First-principles data

rocksalt scandium monosulphide, +2.4% axial strain along [001] at fixed cross-section | PBEsol (remark: doubtful) | phonon contribution to the basal-plane electrical resistivity at room temperature: 35.68 μΩ·cm | c-axis ρ_e-ph at room temperature: 49.31 μΩ·cm | EPC constant λ: 1.095 | 300 K electron mean free path: 2.362 nm; vs measured: unstrained ScS (Fm-3m): resistivity 20 μΩ cm (300 K); unstrained ScS (rocksalt, Fm-3m): electron–phonon coupling constant 0.61 (ceramic, by McMillan's formula, specific heat with McMillan formula)
Pb2Ge5Si5 [P3m1], neutral Si vacancy (site 3 of 5), 36-atom cell | PBEsol | mean radial displacement of the defect's first coordination shell (positive outward): -0.436 Å | largest displacement magnitude among host-lattice atoms: 1.421 Å
trigonal YAgSe2 [P3m1] | r2SCAN | CBM effective mass: 0.91 m₀
YThGa4 [P6/mmm] | r2SCAN | electron-phonon resistivity at 300 K: 38.4 μΩ·cm
rhombohedral Li7Ba2Pd [R3m] | PBEsol | minimum optical phonon frequency at q = 0: 23 1/cm | maximum phonon frequency ω_max at the Gamma point (no NAC): 374 1/cm | Ba vibrational wavenumber (in phase with its own images): 49 1/cm
hexagonal CaMg2 [P6/mmm] | r2SCAN+SOC | V/N: 28.9 Å³/atom; vs measured: CaMg2 (P63/mmc): volume 28.74 Å³/atom (293 K, diffraction)
cubic ScVPt6 [Fm-3m] | r2SCAN | E_form: -0.81 eV per atom
monoclinic GaAl5As2P4 [Pm] | PBE0 (remark: doubtful: it includes the strain energy of another functional's geometry) | ΔH_mix relative to GaAl5As6 (Pmm2) and GaAl5P6 (Pmm2): 4.807 meV/atom
orthorhombic ordered Hg0.5Zn0.5I2 [Pban] | HSE06 | calculated smallest direct band-gap energy E_g,dir: 2.41 eV | calculated electronic band gap E_g with SOC included: 2.07 eV
TiTaGe2 [P4/mmm] | RPBE | density of states within about 0.2 eV of the Fermi energy: 0.585 states/eV per atom | average band velocity magnitude at E_F: 4.145 10⁵ m/s
tetragonal ZrTi2Tc2 [I4/mmm] | LDA | V/N: 15.6 Å³/atom
orthorhombic CrTiV3N5 [Imm2] | PBE | D_calc: 6.16 g/cm³ | decomposition energy ΔE_d (compound minus competing phases): 30 meV/atom | cohesive energy per atom: 6.31 eV per atom | D(E_F): 0.12 per eV per atom
tetragonal K2HgSnTe4 [I-42m] | r2SCAN+rVV10 | calculated E_gap: 0.68 eV
fluorite-type vanadium dihydride, -1.5% equibiaxial strain in (001), other strain components zero | PBE | basal-plane ρλ: 7.234 10⁻¹⁶ Ω m² | ρλ along the c-axis: 6.774 10⁻¹⁶ Ω m² | strain energy per atom: 4.028 meV/atom | ⟨σ_∥⟩ (tension positive): -6.627 GPa
lonsdaleite (carbon) [P6_3/mmc] | PBEsol | cell length a: 2.502 Å | lattice parameter c: 4.166 Å | D_calc: 3.532 g/cm³ | mean distance to the closest neighbouring atom: 1.537 Å | closest contact distance among atoms other than hydrogen: 1.537 Å; vs measured: a = 2.518, c = 4.178 Å (polycrystal, XRD); C (phase not stated): density 3.5 g/cm³ (293 K, higher of two allotrope values)
tetragonal BaPtBi3 [I4mm] | PBEsol | D_calc: 10.33 g/cm³ | D(E_F): 0.40 per eV per atom